Simulation summary

According to r²SCAN, Sr2IrCu3Ge4 in #115 has a calculated band gap of 0.00 eV.
When MoSeS (P3m1) is measured, the optical gap is 1.78 eV (film, 1 layer, 0 K, photoluminescence of the neutral exciton). According to GW (G0W0@r²SCAN), MoSeS in #164 has a calculated band gap of 1.21 eV.